At the r2SCAN level, amorphous Fe51Co34B15 (remark: a learned potential made the glass) shows a density of 7.81 g/cm³.
At the r2SCAN level, tetragonal ThRh2Ge2 [I4/mmm, tetragonal] shows a states at Fermi level with spin-orbit coupling of 0.64 per eV per atom.
According to HSE06 + SOC, free holes in monoclinic Li3Ba2NbN4 [C2/c, monoclinic] has a highest power factor over relaxation time (300 K) of 21 ×10¹⁰ W/(m K² s).
According to r2SCAN+rVV10, monoclinic Cs2ZrBr4F2 [C2/m, monoclinic] has an energy above hull of 55 meV/atom, a cohesive energy of 4.19 eV/atom and a density of 4.30 g/cm³.
At the r2SCAN with HSE06 band edges level, a Zr-for-Nd substitution in tetragonal NdBi2O4I [P4/mmm, tetragonal] (remark: further charges may be stable; 4f levels left out) shows a transition level above valence band (+1/0) of 2.04 eV and a transition level below conduction band (+1/0) of 0.00 eV.
At the r2SCAN+rVV10 level, orthorhombic RbLaSiS4 [Pnma, orthorhombic] shows a nearest neighbours (Si–S) of 2.10 Å, a nearest neighbours (La–S) of 2.90 Å and a nearest neighbours (Rb–S) of 3.36 Å.
At the HSE06 level, rhombohedral Si9C [R3m, rhombohedral] shows a volume of 18.1 Å³/atom.
At the r2SCAN+SOC level, a Pb-for-Al substitution in tetragonal Ir3RhAl4 [I4/mmm, tetragonal] (on 1 of 16 sublattice sites) shows a density of states within about 0.4 eV of the Fermi level of 0.249 states/eV per atom.
According to HSE06, triclinic Zr2ON2 [P1, triclinic] has an electronic permittivity of 6.46, a refractive index of 2.54, a birefringence of 0.041, a reflectance below the gap of 0.189 and an electronic polarisability of 10.1 Å³ per formula unit.
According to r2SCAN, rhombohedral Sc4Ni2PdAu [R-3m, rhombohedral] has a volume of 17.2 Å³/atom.
According to r2SCAN, V6MnFe [I4/mmm] has a states at the Fermi level of 0.70 per eV per atom.
At the r2SCAN level, monoclinic Li2ZnThTe4 [P2/m, monoclinic] shows an energy of formation of -1.01 eV/atom.
At the r2SCAN+rVV10 level, monoclinic Na2SiO2(OH)2·5H2O [P2_1, monoclinic] shows a hole density of states mass of 10 m_e, an effective density of valence states at 300 K of 7.9e+20 per cm³ and a distance to the next valence band of 0.00 eV.
According to r2SCAN+U, triclinic Co3TeO8 [P1, triclinic] has a field gradient Vzz (Te) of -2.70 ×10²¹ V/m² and a field gradient's asymmetry (Te) of 0.23.
According to r2SCAN, rhombohedral Sc3MgRh4 [R-3m, rhombohedral] has a volume of 16.1 Å³/atom.
According to r2SCAN, SrLaGa3O7 [Cmm2] has a gap slope with pressure of 20.9 meV/GPa, a calculated gap slope with log volume of -2.24 eV, a calculated least direct gap slope with log volume of -2.24 eV and a hydrostatic bulk modulus of 107 GPa.
According to r2SCAN+rVV10 with HSE06 band edges, H at an interstitial site in monoclinic GeSiSe3 [C2/m, monoclinic] has a transition level above valence band (+1/-1) of 0.88 eV and a transition level below conduction band (+1/-1) of 0.67 eV.
According to r2SCAN+rVV10 with HSE06 band edges, Mg vacancy in MgZnSn2As4 [I-4] (remark: further charges may be stable) has a zero phonon line (electron capture at charge +1) of 0.56 eV, a relaxation energy (electron capture at charge +1) of 0.20 eV, a mean phonon energy (electron capture at charge +1) of 17 meV, a lower bound on the Huang Rhys factor (electron capture at charge +1) of 11.9, a classical barrier to nonradiative capture (electron capture at charge +1) of 0.16 eV and an emission peak if radiative (electron capture at charge +1) of 0.36 eV.
According to r2SCAN with HSE06 band edges, a Mg-for-Al substitution in tetragonal Cu2InAlS4 [I-4, tetragonal] (growth conditions most conducive to defect formation) has a formation energy with Fermi level at valence band top (charge 0) of 1.09 eV and a formation energy with Fermi level at valence band top (charge -1) of 1.25 eV.
According to r2SCAN, cubic Ni21Sn2P6 [Fm-3m, cubic] has an electrons per atom (filled shells, Ni 3d) of 8.9, a band centre from the Fermi level (filled shells, Ni 3d) of -2.22 eV, an electrons per atom (filled shells, Sn 5s) of 1.5, a band centre from the Fermi level (filled shells, Sn 5s) of -8.55 eV, an electrons per atom (filled shells, Sn 5p) of 3.0 and a band centre from the Fermi level (filled shells, Sn 5p) of -4.30 eV.
According to HSE06, a Pr-for-Ba substitution in orthorhombic Ba2MgAs2 [Cmc2_1, orthorhombic] (crystallographic site 4a located at 0, 0.04, 0) (remark: 4f levels left out) has a transition level above valence band (+1/0) of 1.44 eV and a transition level below conduction band (+1/0) of 0.02 eV.
At the r2SCAN level, amorphous Co-Fe-Zr-B (21 at.% Fe, 14 at.% Zr and 10 at.% B, balance Co) (remark: a learned potential made the glass) shows a harmonic heat capacity (500 K) of 0.413 J/(g K) and a harmonic heat capacity (600 K) of 0.418 J/(g K).
At the r2SCAN+U level, monoclinic lithium nickelate (LiNiO2) [C2/m, monoclinic] (temperature: 300) (remark: without scattering by spins) shows a lattice thermal conductivity in its best direction at 300 K by the Boltzmann equation in r2SCAN+U of 27.97 W/(m K), a mean lattice thermal conductivity with one isotope of each element at 300 K by the Boltzmann equation in r2SCAN+U of 16.03 W/(m K), a lattice thermal conductivity along a at 300 K by the Boltzmann equation in r2SCAN+U of 13.07 W/(m K), a lattice thermal conductivity along b at 300 K by the Boltzmann equation in r2SCAN+U of 27.97 W/(m K) and a lattice thermal conductivity along c at 300 K by the Boltzmann equation in r2SCAN+U of 6.41 W/(m K).
According to r2SCAN, tetragonal CuAu3 [P4/mmm, tetragonal] has a volume of 16.1 Å³/atom. When CuAu3 (Pm-3m) is measured, the volume is 15.58 Å³/atom (diffraction).
According to r2SCAN, trigonal Rb2SeF6 [P-3m1, trigonal] has an elastic constant (C11) of 53.6 GPa, an elastic constant (C12) of 20.5 GPa, an elastic constant (C13) of 17.4 GPa, an elastic constant (C33) of 40.9 GPa, an elastic constant (C44) of 13.9 GPa and an elastic constant (C14) of -2.9 GPa.
At the r2SCAN level, Mg2CdZnO4 [Pm] shows a lattice constant a of 5.794 Å, a lattice constant b of 3.326 Å and a lattice constant c of 10.69 Å.
According to r2SCAN, orthorhombic Ca2Au3Ga [Pmm2, orthorhombic] has a width of hyperbolic range of 0.61 eV and a mean interband ε2 from 800 to 2500 nm of 34.
At the r2SCAN level, tetragonal calcium indate (CaIn2O4) [I4/mmm, tetragonal] shows a mean electron mass of 0.23 m_e.
According to r2SCAN with HSE06 band edges, Ti at an interstitial site in orthorhombic Si2(CN2)N2 [Aea2, orthorhombic] (in equilibrium with the competing phases the host would decompose into) has a formation energy with Fermi level in mid gap of 4.66 eV.
According to r2SCAN, tetragonal La2CoIn [P4/mmm, tetragonal] has a colour CIELAB (L*) of 81, a colour CIELAB (a*) of -1, a colour CIELAB (b*) of 0.00 and a colour CIELAB (C*) of 1.
At the r2SCAN level, cubic Pb2Y2O7 [Fd-3m, cubic] shows an electron density of states mass of 0.34 m_e, an effective density of conduction states at 300 K of 5e+18 per cm³, a distance to the next conduction band of 2.10 eV, a hole mass of 2.2 m_e, a hole density of states mass of 5.5 m_e and an effective density of valence states at 300 K of 3.2e+20 per cm³.
According to r2SCAN+rVV10, triclinic ZnGeF4 [P-1, triclinic] has a mean Bader basin volume (Zn) of 8.8 Å³, a mean Bader basin volume (Ge) of 17.6 Å³ and a mean Bader basin volume (F) of 13.0 Å³.